r2SCAN run on C15 Laves phase BaPd2 in Fd-3m, cubic finished: bulk modulus = 82 GPa
PET-OMat-S (machine-learned potential) run on Sc2NS in R3m finished: bulk modulus = 132 GPa
r²SCAN+rVV10 run on orthorhombic Bi2O5Si in Cmc21, orthorhombic finished: bulk modulus = 87 GPa; vs lab value: Bi2O5Si (monoclinic ferroelectric, Cc): bulk modulus 69 GPa (300 K, high-pressure synchrotron powder XRD)
r2SCAN run on α-Li7N4V finished: bulk modulus = 83 GPa
r2SCAN run on AgBi2Pd8 in Immm, orthorhombic finished: bulk modulus = 138 GPa
r²SCAN+rVV10 run on tetragonal BiIO finished: bulk modulus = 37 GPa
r2SCAN run on Dy2HfO5 in P-1, triclinic finished: bulk modulus = 170 GPa
PBEsol run on AsRh4Sb3Zr4 in P-43m, cubic finished: bulk modulus = 154 GPa
r²SCAN+U run on Ta2VO6 in P-31m finished: bulk modulus = 141 GPa
r2SCAN run on IrRh6Sc in Fm-3m, cubic finished: bulk modulus = 258 GPa
r2SCAN run on AsHInRb in P63mc, hexagonal finished: bulk modulus = 30 GPa
r2SCAN run on Sr2MgZn in P4/mmm finished: bulk modulus = 23 GPa
PBEsol run on AgCa2In in P4/mmm, tetragonal finished: bulk modulus = 41 GPa
r²SCAN+rVV10 run on As2Se3 in P-1 finished: bulk modulus = 16 GPa; vs lab value: As2Se3 (amorphous): bulk modulus 14 GPa (adiabatic)
r²SCAN+rVV10 run on BaMgS2 in Pnma, orthorhombic finished: bulk modulus = 47 GPa
r2SCAN run on Au2LaZn3 in P6/mmm, hexagonal finished: bulk modulus = 100 GPa
PBEsol run on CNNb2Ta2 in Imm2, orthorhombic finished: bulk modulus = 229 GPa
r2SCAN run on La2NiPt3In2 in P3m1 finished: bulk modulus = 80 GPa
r2SCAN run on Cu2O7V2 in C2/m, monoclinic finished: bulk modulus = 48 GPa; vs lab value: Cu2O7V2 (phase not stated): bulk modulus 64 GPa
PET-MAD-S 1.6 (machine-learned potential) run on Ag2Pd4Zn3 in Immm, orthorhombic finished: bulk modulus = 118 GPa
r2SCAN run on Cd2Li2O3 in C2/m, monoclinic finished: bulk modulus = 74 GPa
r2SCAN run on Hf3SnO8 in P1 finished: bulk modulus = 215 GPa
r2SCAN run on NZr4 in Cmce, orthorhombic finished: bulk modulus = 118 GPa
PBEsol run on HfZn3Zr4 in P4/mmm, tetragonal finished: bulk modulus = 111 GPa